DFT-r2SCAN gives BaAgSb [P-6m2] a S_298.15 of 143.94 J/(mol K). PET-OMAD-S (machine-learned potential) gives Ge₃C [R3m, No. 160] a S_298.15 of 98.76 J/(mol K). PET-OMAD-S (machine-learned potential) gives LaZrB₄ [P6/mmm, No. 191] a S_298.15 of 82.98 J/(mol K). DFT-r2SCAN gives Ca₂SrO₃ [P-3m1, No. 164] a S_298.15 of 133.20 J/(mol K). DFT-PBEsol predicts that AgGa [P-6m2, No. 187] has a S_298.15 of 89.32 J/(mol K). DFT-PBEsol gives MgLaAuP₂ [P3m1, No. 156] a S_298.15 of 167.15 J/(mol K). DFT-PBEsol gives strontium sulfate (SrSO₄) [I4₁/amd, No. 141] a S_298.15 of 115.92 J/(mol K). As measured, SrSO4 (Pnma) has a standard entropy of 117 J/(mol K) (298 K). DFT-r2SCAN gives B₂PN [I-42d, No. 122] a S_298.15 of 27.456 J/(mol K). PET-OMAD-S (machine-learned potential) gives Sc₂O₂Te [P-3m1, No. 164] a S_298.15 of 118.95 J/(mol K). PET-OMAD-S (machine-learned potential) predicts that SrZn2As2 [P-3m1] has a S_298.15 of 188.65 J/(mol K). PET-OMAD-S (machine-learned potential) predicts that aluminum nitride (AlN) [R3m, No. 160] has a S_298.15 of 20.68 J/(mol K). When AlN (P63mc) is measured, the standard entropy is 20.2 J/(mol K) (298.15 K, evaluated compilation). PET-OMAD-S (machine-learned potential) gives BaO [P63/mmc] (started as wurtzite) a S_298.15 of 69.28 J/(mol K). As measured, BaO (Fm-3m) has a standard entropy of 72.09 J/(mol K) (298.15 K).